Calculated properties

With r2SCAN meta-GGA, we obtain for CaMnInO₄ (C2) a volume of 11.8 Å³ per atom.
With DFT-LDA, we obtain for PrScO3 (Pnma) an electronic permittivity of 5.00, a lowest optical vibration at Γ of 93 cm⁻¹, a highest vibration at Γ, with the longitudinal shift of 682 cm⁻¹ and a mean frequency of the polar vibrations of 221 cm⁻¹.
Experiment gives WMoSe4 (alloy, P63/mmc) a smallest direct gap of 1.56 eV (optical absorption at room temperature). With HSE06 hybrid DFT, we obtain for WMoSe₄ (Pmma) a computed least direct gap of 1.68 eV.
Calculations on Pb₃Sb₂Te₂S₄ (R-3m) with r²SCAN+rVV10 yield a density of 6.75 g/cm³, an energy above competing phases of 7 meV/atom and a cohesive energy of 3.38 eV/atom.
Experiment gives unstrained SiC (P63mc) a volume of 10.34 Å³/atom (diffraction). Calculations on 2H-SiC (P63mc) (+1.6% biaxial strain in the (0001) plane) with Tersoff (force field) yield a volume of 10.7 Å³ per atom.
Calculations on ScTaO₃F₂ (Cc) with r2SCAN meta-GGA yield a computed band gap of 4.19 eV.
With r²SCAN+rVV10, we obtain for 4H-lead diiodide (P6₃mc) a lowest optical vibration at Γ of 15 cm⁻¹, a highest vibration at Γ, with the longitudinal shift of 127 cm⁻¹ and a least principal static permittivity of 5.62.
Calculations on KBaLaTiO₅ (P4/n) with r2SCAN meta-GGA yield a volume of 16.1 Å³ per atom.
With r²SCAN+rVV10, we obtain for MnRhO3 (R-3) a largest atomic moment of 3.47 μB, a magnetisation of 0.90 T, a size of the spin polarisation at Fermi level of 100 % and a lead of parallel spins over the best other order of 42.6 meV per magnetic atom.
With r2SCAN meta-GGA, we obtain for CaCdGe (P-62m) a density of 5.43 g/cm³, an energy above competing phases of -68 meV/atom, a cohesive energy of 2.92 eV/atom and a states at Fermi level of 0.04 per eV per atom.
With r2SCAN meta-GGA, we obtain for sodium zinc phosphate (NaZnPO₄) (P2₁/c) a formation energy of -2.27 eV per atom.
Calculations on RhCu (P3m1) with PET-OMAD-S (machine-learned potential) yield a volume of 12.6 Å³ per atom.
Calculations on Hf₃Zr₃N (P31m) with GGA-PBEsol yield a density of 10.01 g/cm³ and a states at Fermi level of 0.98 per eV per atom.
Calculations on a sheet of Sn2S3Se (Cm) (1 layer) with DFT-LDA yield a cleavage energy of 0.22 J/m².
Calculations on Na₂Au₃Zn₁₄ (R-3m) with r2SCAN meta-GGA yield a volume of 16.4 Å³ per atom.
With PBEsol with the coupling to phonons, we obtain for Ra₂Mg (I4/mmm) a Sommerfeld coefficient γ of 9.08 mJ/(mol K²).